Computed values

Al (aluminum) by PBEsol, quasi-harmonic to first order, at constant pressure => molar heat capacity Cp at 300 K using the PBEsol functional 24.0 J/(mol K); vs experiment: heat capacity = 24.35 J/(mol K) (298.15 K)
LaIn2Sn in P4/mmm by r2SCAN, harmonic, at constant volume => constant-volume heat capacity at 298 K (r2SCAN, harmonic approximation) 98.0 J/(mol K)
Li5Ni3Si4 in P-3m1 by r2SCAN, harmonic, at constant volume => constant-volume heat capacity at 298 K (r2SCAN, harmonic approximation) 246 J/(mol K)
Au2Nb in P6/mmm, element: Au by PBEsol, harmonic => ω_upper/ω_lower for the first phonon band gap (PBEsol, 1 if none) 1, E_ZPE from PBEsol phonons 24.9 meV/atom, S_vib (298 K, PBEsol) 114.6 J/(mol K), Au-projected mean phonon frequency from PBEsol 123 cm^-1, average force constant of the Au atoms from DFT-PBEsol 202 N/m, DFT-PBEsol per-axis ⟨u²⟩^(1/2) of Au at T = 0 K 0.0293 Å
BaK in Pm-3m by PBEsol => average linear thermal expansion coefficient at 300 K 33.12 ppm/°C, Gruneisen gamma at 300 K 1.014, CP(T = 300 K) 53.12 J/(mol K), 298.15 K entropy 123.96 J/(mol K)
Si2Zr3 in P4/mbm by a learned potential, quasi-harmonic to first order, at constant pressure, on a structure that the potential relaxed and DFT didn't => heat capacity at constant pressure at 300 K by a learned potential 113.0 J/(mol K)
Al3Cu in Pm-3m by PET-OMAD-S (machine-learned potential) => lowest zone-center optical phonon frequency (negative if imaginary) 100.6 cm^-1, average linear thermal expansion coefficient at 300 K 10.94 ppm/°C, Gruneisen gamma at 300 K 1.068, CP(T = 300 K) 93.08 J/(mol K), 298.15 K entropy 128.64 J/(mol K)
L12 Al3Lu, element: Al by PBEsol, harmonic, at constant volume => constant-volume heat capacity at 298 K (PBEsol, harmonic approximation) 90.8 J/(mol K)
beta-lithium nitride (Li3N) in P63/mmc by PET-OMAD-S (machine-learned potential) => lowest zone-center optical phonon frequency (negative if imaginary) 238.1 cm^-1, average linear thermal expansion coefficient at 300 K 24.45 ppm/°C, linear thermal expansion coefficient perpendicular to the c axis at 300 K 25.61 ppm/°C, c-axis coefficient of thermal expansion (CTE) at 300 K 22.11 ppm/°C, Gruneisen gamma at 300 K 1.460, CP(T = 300 K) 73.68 J/(mol K); vs experiment: Li3N (P6/mmm): heat capacity = 18.48 cal/(mol K) (298 K)
BaNbO6Ta in P-3 by PBEsol, quasi-harmonic to first order, at constant pressure, with the electrons' part, if any => molar heat capacity Cp at 300 K using the PBEsol functional 173.7 J/(mol K)
AsO8PY2 in I-4m2 by PBEsol => 298.15 K entropy 210.0 J/(mol K), n_avg (long-wavelength limit, mean over directions) 1.867, birefringence Δn (ne − no) 0.121
HgMgS2 in P-4m2 by PBEsol => lowest zone-center optical phonon frequency (negative if imaginary) 52.91 cm^-1, Gruneisen gamma at 300 K 0.247, CP(T = 300 K) 90.88 J/(mol K), 298.15 K entropy 139.36 J/(mol K)
AsGa3Sb2 in I-4m2 by PBEsol => lowest zone-center optical phonon frequency (negative if imaginary) 51.49 cm^-1, average linear thermal expansion coefficient at 300 K 6.605 ppm/°C, Gruneisen gamma at 300 K 0.751, CP(T = 300 K) 142.62 J/(mol K), 298.15 K entropy 222.60 J/(mol K)
hexagonal vanadium diboride (VB2) by PBEsol => lowest zone-center optical phonon frequency (negative if imaginary) 483.3 cm^-1, average linear thermal expansion coefficient at 300 K 5.368 ppm/°C, linear thermal expansion coefficient perpendicular to the c axis at 300 K 3.429 ppm/°C, c-axis coefficient of thermal expansion (CTE) at 300 K 9.246 ppm/°C, Gruneisen gamma at 300 K 1.461, CP(T = 300 K) 45.54 J/(mol K); vs experiment: linear thermal expansion coefficient = 7.6 10⁻⁶/K, linear thermal expansion coefficient = 4.7 10⁻⁶/K (in the basal plane, 300 K, high-temperature X-ray powder diffraction), heat capacity = 46.98 J/(mol K) (AlB2 type)
As2BaCu2 in I4/mmm by r2SCAN, harmonic => ω_upper/ω_lower of the lowest phonon gap (r2SCAN, 1 if none) 1.18, zero-point energy (r2SCAN) 22.6 meV/atom, lattice vibrational entropy (r2SCAN, T = 298 K) 208.0 J/(mol K)
AgBiTe2 in Fd-3m, element: Ag by PBEsol, harmonic, at constant volume => constant-volume heat capacity at 298 K (PBEsol, harmonic approximation) 98.4 J/(mol K)
NaORb in P4/nmm by PBEsol, quasi-harmonic to first order, at constant pressure => molar heat capacity Cp at 300 K using the PBEsol functional 74.4 J/(mol K)
CaH6ScTc in F-43m by PBEsol, quasi-harmonic to first order, at constant pressure => molar heat capacity Cp at 300 K using the PBEsol functional 126.9 J/(mol K)
niccolite (nickel arsenide) (NiAs) by PET-OMAD-S (machine-learned potential) => 298.15 K entropy 68.40 J/(mol K); vs experiment: standard entropy = 45.4 J/(mol K) (298.15 K)
Tm2NiPd3In2 in Pn-3m by r2SCAN, quasi-harmonic to first order, at constant pressure, with the electrons' part, if any => CP (r²SCAN, T = 300 K) 204.8 J/(mol K)
CuKSe in P63/mmc, element: Cu by r2SCAN, harmonic, at constant volume => constant-volume heat capacity at 298 K (r2SCAN, harmonic approximation) 72.3 J/(mol K)
akimotoite (magnesium metasilicate) (MgSiO3) in R-3 by PET-OMAD-S (machine-learned potential) => 298.15 K entropy 55.30 J/(mol K); vs experiment: standard entropy = 53.7 J/(mol K) (298.15 K, thermal relaxation calorimetry)
SnTe4ThTl2 in C2/m by PBEsol, quasi-harmonic to first order, at constant pressure, with the electrons' part, if any => molar heat capacity Cp at 300 K using the PBEsol functional 202.4 J/(mol K)
In2S3 (indium(III) sulfide) in I41md, element: In by PBEsol, harmonic => ω_upper/ω_lower for the first phonon band gap (PBEsol, 1 if none) 1.08, E_ZPE from PBEsol phonons 34.6 meV/atom, S_vib (298 K, PBEsol) 179.5 J/(mol K), In-projected mean phonon frequency from PBEsol 120 cm^-1, average force constant of the In atoms from DFT-PBEsol 161 N/m, DFT-PBEsol per-axis ⟨u²⟩^(1/2) of In at T = 0 K 0.0474 Å; vs experiment: In2S3 (I41/amd): standard entropy = 163.6 J/(mol K) (298.15 K, evaluated compilation)
K4Pt3Sb2 in P-3m1 by PET-MAD, harmonic (on a structure that the potential relaxed and DFT didn't) => ω_upper/ω_lower of the lowest phonon gap (MLIP, 1 if none) 1, EZP (ML potential) 20.0 meV/atom, vibrational entropy at 298 K from a machine-learning potential 398.7 J/(mol K), harmonic heat capacity at 298 K by a learned potential 218.7 J/(mol K)
zinc-blende aluminium phosphide (AlP) in F-43m by PBEsol, quasi-harmonic to first order, at constant pressure => molar heat capacity Cp at 300 K using the PBEsol functional 41.4 J/(mol K); vs experiment: heat capacity = 42.2 J/(mol K) (300 K)
Rb2LiYP2 in P-4m2 by PBEsol, harmonic => ω_upper/ω_lower for the first phonon band gap (PBEsol, 1 if none) 1.12, E_ZPE from PBEsol phonons 31.3 meV/atom, S_vib (298 K, PBEsol) 218.4 J/(mol K)
WTcSb in F-43m by r2SCAN, quasi-harmonic to first order, at constant pressure => CP (r²SCAN, T = 300 K) 71.1 J/(mol K)
α-alane (AlH3) by PET-OMAD-S (machine-learned potential) => lowest zone-center optical phonon frequency (negative if imaginary) 273.5 cm^-1, average linear thermal expansion coefficient at 300 K 7.380 ppm/°C, linear thermal expansion coefficient perpendicular to the c axis at 300 K -18.80 ppm/°C, c-axis coefficient of thermal expansion (CTE) at 300 K 59.73 ppm/°C, Gruneisen gamma at 300 K 0.334, CP(T = 300 K) 41.20 J/(mol K); vs experiment: heat capacity = 9.61 cal/(mol K) (hexagonal, 298.15 K, calorimetry)
rock-salt RbI in Fm-3m by PET-OMAD-S (machine-learned potential) => average linear thermal expansion coefficient at 300 K 44.58 ppm/°C, Gruneisen gamma at 300 K 1.700, CP(T = 300 K) 52.96 J/(mol K), 298.15 K entropy 120.52 J/(mol K); vs experiment: linear thermal expansion coefficient = 43 10⁻⁶/K (NaCl type), Grüneisen parameter = 1.51 (NaCl structure, 298 K, thermal expansion data), heat capacity = 53.2 J/(mol K) (298 K), standard entropy = 118.4 J/(mol K) (298 K)
AsBeNaNi2 in I4/mmm by PET-OMat, harmonic (on a structure that the potential relaxed and DFT didn't) => ω_upper/ω_lower of the lowest phonon gap (MLIP, 1 if none) 1.48, EZP (ML potential) 42.4 meV/atom, vibrational entropy at 298 K from a machine-learning potential 137.5 J/(mol K), harmonic heat capacity at 298 K by a learned potential 111.0 J/(mol K)
CaCN2 in R-3m by PBEsol => lowest zone-center optical phonon frequency (negative if imaginary) 249.3 cm^-1, CP(T = 300 K) 68.92 J/(mol K), 298.15 K entropy 71.12 J/(mol K); vs experiment: heat capacity = 83.24 J/(mol K) (298.15 K), standard entropy = 81.6 J/(mol K) (F5_1, 298 K)